DFT results

- fluorite silica: BKS (force field) average volume per atom 7 Å³/atom [observed: SiO2 (P3221): volume = 12.58 Å³/atom (298 K, diffraction)]
- Al4CuTi [I4/mmm]: PBEsol average volume per atom 18 Å³/atom
- ZnBa2I2Cl4 [I4/mmm]: r2SCAN+rVV10 average volume per atom 31 Å³/atom
- Zn6Hg2Ca6F25 [P-1]: r²SCAN average volume per atom 15 Å³/atom